crystal, symmetry, system, method, remark, result, lab value
Pt4Ag3, Cm, -, r2SCAN, -, bare plasma frequency ωpl 3.11 eV; square root of the mean-square Fermi velocity 2.78 ×10⁵ m/s; bulk resistivity × electron mean free path 16.6 ×10⁻¹⁶ Ω m²; plasma frequency along the direction where it is lowest 2.96 eV; maximum plasma frequency 3.20 eV; resistivity scaling figure of merit ρλ for the best axis 14.6 ×10⁻¹⁶ Ω m², -
triclinic Ga, P-1, -, r2SCAN, -, imaginary part of the interband dielectric function at 3 eV 9.7; imaginary part of the interband dielectric function at 5 eV 1.8, -
orthorhombic zinc tin oxide (Zn2SnO4), Cmmm, substitutional Eu impurity at the Zn site (Eu_Zn), r2SCAN with HSE06 band edges, further charges may be stable, unpaired electron number in the q = +1 state 6, -
Tutton salt Cs2Mn(SeO4)2·6H2O, -, -, r2SCAN+U shifted to the HSE06 gap, -, refractive index extrapolated to infinite wavelength 1.56; high-frequency relative permittivity 2.42; index of refraction n for 589 nm light 1.57; double refraction at long wavelengths 0.010; birefringence at 589 nm 0.011; Abbe number 60, "size of the birefringence = 0.0088 (monoclinic Tutton's salt, single crystal, at 589 nm)"
monoclinic gallium titanium oxide (Ga2TiO2), P21, -, r2SCAN, -, net magnetization 0.0 Bohr magnetons per atom, -
orthorhombic calcium metaborate (001) covered by orthorhombic YGe(010), -, -, r2SCAN+rVV10, this method failed a lab check: work of separation, work of separation per unit area 0.730 J m-2, -
orthorhombic La3CuO2S3, Pnma, -, PBE, -, V/N 19 Å^3/atom, volume = 19.20 Å³/atom (diffraction)
orthorhombic ordered Sr0.5Ca0.5Zn, Pmc21, -, r2SCAN, -, V/N 29 Å^3/atom, -
trigonal Li2PoBr6, P-31m, -, HSE06, -, computed direct gap Eg^dir 3.48 eV; computed band gap with SOC 2.16 eV; computed minimum vertical band gap in the presence of SOC 2.16 eV, -
cubic titanium tantalum nitride (Ti3Ta3N), Fd-3m, -, r2SCAN, -, reflectivity at 450 nm 57 %; reflectivity at 550 nm 59 %; reflectivity at 633 nm 58 %; reflectivity at 650 nm 57 %, -
cubic intermetallic TiCu3, Pm-3m, -, PBEsol, -, net magnetization 0.2 Bohr magnetons per atom, -
monoclinic Al4GeO8, C2/m, -, r2SCAN, -, C44 102 GPa; C55 97.4 GPa; C66 134 GPa; C15 -28.1 GPa; C25 -14.2 GPa; C35 -23.1 GPa, -
triclinic NaFe2(HPO4)(PO4), P-1, -, r2SCAN+U, -, K0 38 GPa, -
CeSe2Cl2, C2/m, -, r2SCAN + SOC, -, spin splitting ΔEVB 0.00 meV; k-linear spin-splitting coefficient of the valence band 0.00 eV Å; CB spin splitting 0.00 meV; SOC-induced spin-splitting parameter α (conduction band) 0.00 eV Å, -
tetragonal magnesium copper germanide (MgCuGe), P4/nmm, -, r2SCAN, -, formation energy per atom -0.2 eV per atom, -
monoclinic manganese scandium thorium oxide (MnScThO5), Pc, -, r2SCAN+U, -, computed bandgap 0.6 eV, -